Calculated properties

tetragonal VNbCu$_{6}$Te$_{8}$ (space group #111)
functional: r2SCAN+SOC
magnitude of the valence-band spin splitting: 0.00 meV
valence-band spin-splitting coefficient α: 0.15 eV Å
CB spin splitting: 0.00 meV

orthorhombic In$_{2}$PAs (space group #29)
functional: DFT-PBEsol
calculated highest occupied to lowest unoccupied eigenvalue gap: 0.045 eV

GeP (space group R3m), at 600 K
functional: r2SCAN+rVV10
median group speed of heat-carrying modes in the direction of best heat conduction: 2.4 km s⁻¹
median τ of heat-carrying phonons along the κ$_{max}$ direction: 23 ps

cubic Zn$_{3}$MgS$_{4}$ (space group #215), Zn$_\text{i}$
functional: r2SCAN with HSE06 band edges
remark: further charges may be stable
number of unpaired electrons in the +2 charge state: 0.00
number of unpaired electrons in the 0 charge state: 0.00
number of unpaired electrons in the -1 charge state: 1

orthorhombic MnNdB$_{4}$ (space group #55)
functional: DFT (r2SCAN)
⟨V$_{Bader}$⟩(Nd): 15.8 Å³
⟨V$_{Bader}$⟩(Mn): 10.1 Å³
⟨V$_{Bader}$⟩(B): 9.3 Å³

tetragonal ThCo$_{2}$PrLaSrO$_{8}$ (space group #100)
functional: hybrid DFT (HSE06)
cell volume per atom: 14 Å³ per atom

CdSO3 (space group R-3)
functional: DFT (r2SCAN)
energy separation between the two highest valence bands: 0.00 eV

tetragonal Pt$_{8}$CsSi$_{8}$ (space group #89)
functional: DFT (r2SCAN)
cell volume per atom: 19 Å³ per atom

SiS2 (space group P21/c), S on Si's site
functional: r2SCAN+rVV10 with HSE06 band edges
zero-phonon transition energy for hole capture by the q = -1 defect: 2.56 eV
reorganisation energy λ for hole capture by a centre of charge -1: 0.81 eV
average vibrational quantum for hole capture by a center of charge -1: 26 meV
lower bound on the Huang–Rhys factor S for hole capture in charge state -1: 31.0
classical hole capture barrier from the configuration coordinate diagram (initial charge -1): 0.93 eV
emission maximum assuming radiative hole capture by a center of charge -1: 1.74 eV

D023 Pd$_{3}$Mn (space group #139), biaxially strained by -1% in the (100) plane
functional: DFT (r2SCAN)
DOS near E$_{F}$ (about ±0.2 eV): 0.702 states/eV per atom
spin polarisation near the Fermi level: -30.50 %
largest local magnetic moment (spin contribution): 4.177 μ_B
energy relative to the unstrained structure: 1.399 meV/atom
average in-plane stress (tensile positive): -1.600 GPa
measured: unstrained Pd3Mn (I4/mmm): ordered moment = 4 μB (powder, for Mn, neutron diffraction)

orthorhombic Co$_{2}$YB$_{6}$ (space group #71)
functional: DFT (r2SCAN)
compression modulus: 241 GPa

orthorhombic Hf$_{2}$Ca$_{3}$O$_{7}$ (space group #36)
functional: HSEsol
enthalpy of formation: -3.5 eV/atom

orthorhombic AlInO$_{3}$ (space group #62)
functional: DFT (r2SCAN)
enthalpy of formation: -2.5 eV/atom

TaB$_{2}$ (10$\bar{1}$1) (P6/mmm)/NbB$_{2}$ (10$\bar{1}$1) (P6/mmm)
functional: r2SCAN+rVV10
ideal work of separation (W$_{sep}$): 4.06 J m-2
minimum interfacial distance: 1.78 angstrom
contact potential difference Φ(film) − Φ(substrate): 0.105 eV

tetragonal ScAgBa$_{2}$O$_{4}$ (space group #123)
functional: DFT (r2SCAN)
vib. free energy (50 K): 46 meV/atom
vib. free energy (100 K): 42 meV/atom
vib. free energy (200 K): 26 meV/atom
vib. free energy (298 K): 1 meV/atom
vib. free energy (600 K): -117 meV/atom
vib. free energy (1000 K): -331 meV/atom

tetragonal Mn$_{4}$HfP$_{2}$ (space group #136)
functional: DFT (r2SCAN)
density: 8.48 g/cc
ΔE vs. competing phases: 59 meV/atom
cohesive energy (E$_{coh}$): 4.36 eV/atom
density of states at the Fermi level: 0.73 per eV per atom

tetragonal TaGeAs (space group #129)
functional: RPA@r2SCAN
enthalpy of formation: -0.4 eV/atom

BaZnCm2O5 (space group I4/mcm)
functional: DFT (r2SCAN)
d$_{NN}$(Zn–O): 1.95 angstrom
shortest Cm–O bond length: 2.29 angstrom
d$_{NN}$(Ba–O): 2.89 angstrom

orthorhombic SrO$_{3}$ (space group #41)
functional: DFT (r2SCAN)
maximum longitudinal piezoelectric modulus e: 0.73 C/m²
largest longitudinal piezoelectric modulus d: 16.6 pC/N
maximum shear piezoelectric coefficient d: 26.1 pC/N
magnitude of d$_{h}$: 3.3 pC/N
maximum longitudinal piezoelectric voltage coefficient: 227 mV m/N
highest thickness coupling coefficient k_t²: 9.9 %

bixbyite In$_{2}$O$_{3}$ (space group #206), Hf$_\text{In}$–F$_\text{i}$ pair
functional: hybrid DFT (HSE06)
remark: Hf_In–F_i can rearrange into a lower defect
E(1+/0) - E$_{VBM}$: 0.71 eV
E$_{CBM}$ - E(1+/0): 1.89 eV

tetragonal CdHgMg$_{2}$Se$_{4}$ (space group #121), Cr$_\text{Mg}$
functional: r2SCAN+rVV10 with HSE06 band edges
E(2+/1+) - E$_{VBM}$: 0.29 eV
E$_{CBM}$ - E(2+/1+): 1.69 eV
E(1+/0) - E$_{VBM}$: 0.98 eV
E$_{CBM}$ - E(1+/0): 1.00 eV

orthorhombic Pt$_{6}$Pd$_{5}$Fe (space group #65)
functional: DFT (r2SCAN)
cell volume per atom: 15 Å³ per atom

SnMnLi2O4 (space group I-4m2)
functional: r2SCAN+U shifted to the HSE06 gap
calculated E$_{onset}$ − E$_{g}$: 0.51 eV
threshold energy for direct absorption of 10 per micrometer: 5.06 eV
α at 589 nm (direct transitions only): 0.00 per μm
ideal solar cell efficiency η (thickness L = 0.5 μm, direct absorption): 10.9 %

tetragonal VBa$_{2}$S$_{4}$ (space group #139)
functional: DFT (r2SCAN)
d$_{NN}$(V–S): 2.32 angstrom
d$_{NN}$(Ba–S): 3.13 angstrom

rhombohedral MgPb$_{3}$Se$_{4}$ (space group #166), uniaxial [1$\bar{1}$00] strain of +1.5%
functional: TASK
calculated energy gap: 1.4 eV

α-MoO3 (space group Pnma), N on O's site, site 4c at 0.23 0.25 0.03
functional: r2SCAN+rVV10 with HSE06 band edges
remark: further charges may be stable
E(3+/2+) - E$_{VBM}$: 1.49 eV
E$_{CBM}$ - E(3+/2+): 1.78 eV
E(2+/1+) - E$_{VBM}$: 1.59 eV
E$_{CBM}$ - E(2+/1+): 1.69 eV
E(1+/1-) - E$_{VBM}$: 2.06 eV
E$_{CBM}$ - E(1+/1-): 1.21 eV

monoclinic Bi$_{2}$S$_{3}$O$_{12}$ (space group #15)
functional: G0W0 from r2SCAN
quasi-particle gap from single-shot GW: 7.09 eV

BeCu2SnSe3S (space group P1)
functional: PBEsol+D3(BJ)
remark: doubtful: the gap is so narrow that the bands may be inverted
hole effective mass (harmonic mean over directions): 0.209 m_0

NiAu6 (space group C2/m)
functional: DFT (r2SCAN)
3d-projected electron count per Ni site in the occupied bands: 8.9
normalized first moment of the occupied Ni 3d projected density of states about E$_{F}$: -1.19 eV
5d-projected electron count per Au site in the occupied bands: 9.7
normalized first moment of the occupied Au 5d projected density of states about E$_{F}$: -4.36 eV

tetragonal InTi$_{8}$ (space group #139)
functional: DFT (r2SCAN)
Re(ε) at 633 nm: -2.8
imaginary part of the relative permittivity at 633 nm: 23

orthorhombic NbCu$_{3}$Te$_{2}$S$_{2}$ (space group #35), temp. 300 K
functional: DFT (r2SCAN)
upper cut-off frequency enclosing 50% of the integrated spectral thermal conductivity κ(ω) for 100 nm grains: 45 cm⁻¹
upper cut-off frequency enclosing 90% of the integrated spectral thermal conductivity κ(ω) for 100 nm grains: 72 cm⁻¹

tetragonal Mn$_{3}$Nb$_{2}$Ta (space group #123)
functional: DFT (r2SCAN)
compression modulus: 239 GPa